Simulation summary

compound & space group & method & result & measured \\
\hline
CuSbSe & Pnma, no. 62 & r2SCAN+rVV10 & G-modulus 24 GPa; Young's modulus 64 GPa & - \\
cubic double perovskite Ba$_{2}$BiSbO$_{6}$ & - & r2SCAN & G-modulus 65.4 GPa; Young's modulus 169 GPa; Poisson ratio (ν) 0.29; D$_{calc}$ 7.38 g/cm³; hydrostatic bulk modulus 134 GPa; universal anisotropy index A^U 0.47 & - \\
Ti$_{5}$MoRu$_{4}$ & P4/mmm, no. 123 & r2SCAN & G-modulus 96.1 GPa; Young's modulus 251 GPa; Poisson ratio (ν) 0.31; D$_{calc}$ 8.37 g/cm³; hydrostatic bulk modulus 218 GPa; universal anisotropy index A^U 0.31 & - \\
AgCdTeI & P3m1, no. 156 & r2SCAN+rVV10 & G-modulus 9 GPa; Young's modulus 24 GPa & - \\
Co$_{2}$Sn$_{3}$ & P6$_{3}$/mmc, no. 194 & r2SCAN & G-modulus 52.4 GPa; Young's modulus 133 GPa; Poisson ratio (ν) 0.27; D$_{calc}$ 8.35 g/cm³; hydrostatic bulk modulus 94.3 GPa; universal anisotropy index A^U 0.24 & - \\
inverse spinel NiFe$_{2}$O$_{4}$ & Imma, no. 74 & r2SCAN+U & G-modulus 76 GPa; Young's modulus 202 GPa & NiFe2O4 (Fd-3m): shear modulus 73.4 GPa (polycrystal, 298 K), Young's modulus 180 GPa \\
Ti$_{4}$NbC$_{4}$N & I4/m, no. 87 & r2SCAN & G-modulus 209 GPa; Young's modulus 501 GPa & Ti4NbC4N (alloy, Fm-3m): Young's modulus 470 GPa (sound velocity) \\
Ba$_{4}$MnTi$_{3}$(BO$_{3}$)$_{8}$ & R-3c, no. 167 & r2SCAN+rVV10 & G-modulus 42 GPa; Young's modulus 111 GPa & - \\
Ta$_{2}$TeSe$_{8}$ & I422, no. 97 & r2SCAN+rVV10 & G-modulus 9.9 GPa; Young's modulus 26.6 GPa; Poisson ratio (ν) 0.35; D$_{calc}$ 6.47 g/cm³; hydrostatic bulk modulus 28.3 GPa; universal anisotropy index A^U 22 & - \\
Sr$_{5}$CaO$_{6}$ & C2/m, no. 12 & r2SCAN & G-modulus 62.1 GPa; Young's modulus 153 GPa; Poisson ratio (ν) 0.23; D$_{calc}$ 4.78 g/cm³; hydrostatic bulk modulus 96.3 GPa; universal anisotropy index A^U 0.03 & - \\
MnB & I4$_{1}$/amd, no. 141 & r2SCAN & G-modulus 199 GPa; Young's modulus 472 GPa & - \\
SnGeS$_{2}$ & Cmcm, no. 63 & r2SCAN+rVV10 & G-modulus 13 GPa; Young's modulus 34 GPa & - \\
Ti$_{4}$Zn$_{2}$O & C2/m, no. 12 & PBEsol & G-modulus 72 GPa; Young's modulus 186 GPa & - \\
YBO$_{2}$Se & Cmc2$_{1}$, no. 36 & r2SCAN & G-modulus 18.9 GPa; Young's modulus 51.1 GPa; Poisson ratio (ν) 0.35; D$_{calc}$ 3.60 g/cm³; hydrostatic bulk modulus 53.1 GPa; universal anisotropy index A^U 41 & - \\
PdAuF$_{6}$ & P-1, no. 2 & r2SCAN & G-modulus 13.1 GPa; Young's modulus 35.1 GPa; Poisson ratio (ν) 0.33; D$_{calc}$ 6.34 g/cm³; hydrostatic bulk modulus 31.5 GPa; universal anisotropy index A^U 7.0 & - \\
Ba$_{2}$ScGaO$_{5}$ & Imma, no. 74 & r2SCAN & G-modulus 62.5 GPa; Young's modulus 159 GPa; Poisson ratio (ν) 0.27; D$_{calc}$ 5.67 g/cm³; hydrostatic bulk modulus 115 GPa; universal anisotropy index A^U 0.11 & - \\
C8H7Cl2N3S & P-1 & r2SCAN+rVV10 & G-modulus 4.2 GPa; Young's modulus 11.4 GPa; Poisson ratio (ν) 0.34; D$_{calc}$ 1.65 g/cm³; hydrostatic bulk modulus 11.1 GPa; universal anisotropy index A^U 10 & - \\
Sr$_{8}$Sb$_{5}$Te & I-4, no. 82 & r2SCAN+rVV10 & G-modulus 20.7 GPa; Young's modulus 52.2 GPa; Poisson ratio (ν) 0.26; D$_{calc}$ 4.86 g/cm³; hydrostatic bulk modulus 36.3 GPa; universal anisotropy index A^U 0.40 & - \\
SmPd2Ga & Pnma & r2SCAN & G-modulus 35.5 GPa; Young's modulus 96.4 GPa; Poisson ratio (ν) 0.36; D$_{calc}$ 9.60 g/cm³; hydrostatic bulk modulus 112 GPa; universal anisotropy index A^U 0.47 & - \\
C$_{7}$H$_{15}$NO$_{4}$ & P2$_{1}$, no. 4 & r2SCAN+rVV10 & G-modulus 8.6 GPa; Young's modulus 22.5 GPa; Poisson ratio (ν) 0.31; D$_{calc}$ 1.48 g/cm³; hydrostatic bulk modulus 20.0 GPa; universal anisotropy index A^U 1.0 & - \\
Ca2Ir3Al9 & Cmcm & r2SCAN & G-modulus 72 GPa; Young's modulus 180 GPa & - \\
BaGeO$_{3}$ & P2$_{1}$2$_{1}$2$_{1}$, no. 19 & r2SCAN & G-modulus 26.1 GPa; Young's modulus 67.8 GPa; Poisson ratio (ν) 0.30; D$_{calc}$ 5.02 g/cm³; hydrostatic bulk modulus 55.1 GPa; universal anisotropy index A^U 0.44 & BaGeO3 (hexagonal): density 4.73 g/cm³ \\
VSb$_{2}$ & I4/mcm, no. 140 & r2SCAN & G-modulus 36 GPa; Young's modulus 91 GPa & - \\
La$_{4}$Ti$_{3}$O$_{12}$ & R-3, no. 148 & r2SCAN & G-modulus 78.0 GPa; Young's modulus 202 GPa; Poisson ratio (ν) 0.30; D$_{calc}$ 6.32 g/cm³; hydrostatic bulk modulus 163 GPa; universal anisotropy index A^U 0.45 & - \\